Simulation summary

GFN1-xTB (tight binding) run on 8H-SiC (#186), at 4 GPa finished: V/N = 11.1 Å³ per atom [measured: SiC (8-layer polytype, P63mc) at ambient pressure: volume = 10.34 Å³/atom (diffraction)]
r²SCAN run on Sc2ZnGa2 (#127) finished: B0 = 88 GPa
r²SCAN+U run on CsLiNpBr6 (#163) finished: opposite-spin valence band edge below the VBM = 0.15 eV, conduction band edge splitting ΔEc between spin channels = 0.80 eV
MACE-MPA-0 (machine-learned potential) run on In3NAsSb (#156), -1% uniaxial strain along [1-100] finished: V/N = 26.6 Å³ per atom
r²SCAN+rVV10 run on R-3m Bi4Se3(0001) on Fm-3m MgO(100) finished: shortest film–substrate distance = 3.42 angstrom, interfacial dipole = 0.48 eV
a search for surface states (r²SCAN) run on Cu2BeSiTe4 (I-42m), face: (1 0 2) (remark: a narrow gap among heavy atoms, without spin-orbit coupling) finished: theoretical combined extension of occupied and unoccupied surface states into the gap = 0.31 eV
HSE06+D3 run on ZrS2I2 (#2), nanosheet, 3 layers finished: cleavage energy = 0.16 J/m²
r²SCAN run on LaMgPdCu (#160) finished: B0 = 66 GPa
GGA-PBEsol run on Cu2ZnSnSe3Te (#8), -1.2% biaxial strain in the (001) plane finished: theoretical bandgap = 0.00 eV
r²SCAN run on ZrNiCuAl (#186) finished: Ni atomic magnetic moment μ(Ni) = 0.11 μB
r²SCAN run on LiInSnTe3Se (#1) finished: V/N = 33.6 Å³ per atom
GGA-PBEsol run on Hf2TiCrN4 (#119), (100) facet, 10.9 Å film finished: total magnetic moment per atom = 0.31 μB/atom
r²SCAN shifted to the HSE06 gap run on Ga2CrNpO8 (#65) finished: theoretical offset of the absorption onset above the band gap = 0.43 eV, direct optical absorption onset E_onset at 10 μm⁻¹ = 3.05 eV, coefficient of direct absorption for 589 nm light = 0.00 per μm, ideal solar cell efficiency η (thickness L = 0.5 μm, direct absorption) = 6.9 %
r²SCAN run on Fe3Ni13 (#123) finished: B0 = 211 GPa
r²SCAN run on Ba2HfOS3 (#71) finished: dE_g/dP = -15.8 meV/GPa, theoretical dE_g/d ln V = 1.15 eV, theoretical direct-gap volume deformation potential aV = 1.15 eV, K = 72.8 GPa
r²SCAN + SOC run on Nowotny–Juza LiZnN, holes in the valence band (remark: The undoped crystal's own electrons and holes change the coefficient by 10 μV/K or more up to 10¹⁸ per cm³ at 900 K, and the second set's often at heavier doping and lower temperature too. Those values hang on the gap, and on giving electrons and holes the same relaxation time. r2SCAN usually makes a gap too narrow. HSE06 gives these bands a gap of 1.90 eV) finished: 300 K Seebeck coefficient when doped to 1e+18 carriers per cubic centimeter = 617 μV/K, 300 K Seebeck coefficient when doped to 1e+19 carriers per cubic centimeter = 419 μV/K, 300 K Seebeck coefficient when doped to 1e+20 carriers per cubic centimeter = 227 μV/K, 300 K Seebeck coefficient when doped to 1e+21 carriers per cubic centimeter = 75 μV/K
r²SCAN run on BaSrCa2Zn (#123) finished: size of the Ca NMR quadrupolar coupling CQ = 3.60 MHz, maximum calcium nuclear quadrupole resonance (NQR) frequency = 0.769 MHz
r²SCAN run on PbCu2SiS4 (#154) finished: me* in the ab plane = 1.5 m_e, c-axis electron effective mass = 0.58 m_e
DD-RSH-CAM run on BaHfF6 (#67), Al-for-Hf substitution (Al_Hf) (remark: further charges may be stable) finished: transition level ε(0/-1) measured from the VBM = 4.84 eV, transition level ε(0/-1) measured down from the CBM = 8.42 eV
GGA-PBEsol run on Ca2SiF8 (C2/m), on the lattice of Sr2SiF8 finished: lowest optical phonon frequency at Γ (imaginary shown as negative) = 84.89 1/cm, direction-averaged optical dielectric constant = 2.084, long-wavelength index of refraction (isotropic average) = 1.444
r²SCAN run on FePt3Ni4 (#71) finished: a-axis length = 3.627 angstrom, b lattice parameter = 3.774 angstrom, cell parameter along the c axis = 14.84 angstrom, crystal density = 14.32 g/cm3, mean nearest-neighbour (NN) spacing = 2.553 angstrom, minimum nearest-neighbour distance = 2.519 angstrom
r²SCAN+rVV10 run on C22H20N2O8 (P-1) finished: ΔHf = -0.29 eV per atom
GGA-PBEsol run on ordered ZnGe0.5Si0.5As2 (#121) finished: lowest optical phonon frequency at Γ (imaginary shown as negative) = 70.21 1/cm, direction-averaged lattice contribution to the thermal conductivity at 300 K = 18.71 W/mK, lattice thermal conductivity perpendicular to the c axis at 300 K = 20.01 W/mK, c-axis component of the lattice thermal conductivity tensor at 300 K = 16.12 W/mK, average κL at 300 K (isotopically pure) = 19.43 W/mK
the study of a defect (r²SCAN, against HSE06's band edges) run on SrLaAlO4 (#63), vacant O site (Va_O) finished: energy to form one oxygen vacancy in the most reducing (O-poor) limit, with the Fermi level at the centre of the band gap = -1.40 eV
r²SCAN run on La3Zn4In4 (Immm) finished: ΔHf = -0.46 eV per atom
r²SCAN run on La6C2NSe3 (C2/m) finished: D(EF) = 0.23 per eV per atom
r²SCAN+rVV10 run on C2H3AgN4 (C2/c) finished: ΔHf = 0.11 eV per atom
r²SCAN with HSE06 band edges run on largely disordered LaRu/a-Al2O3 gate stack, with 4.5 O/nm² at the interface (remark: a learned potential made the glass; doubtful) finished: hole injection barrier = 5.103 eV
r²SCAN+U run on Cd6FeO8 (#139) finished: V/N = 13.3 Å³ per atom
r²SCAN+U run on MgMn2(PO4)2 (#2) finished: B0 = 81 GPa
r²SCAN run on RbBiSiS4 (#14) finished: V/N = 27.3 Å³ per atom [measured: volume = 26.63 Å³/atom (153 K, diffraction)]
r²SCAN run on Ba3Ce2PuO9 (P-3m1) finished: Pu spin moment magnitude (with SOC) = 3.30 μB, total spin magnetic moment with spin-orbit coupling = 3.83 μB per formula unit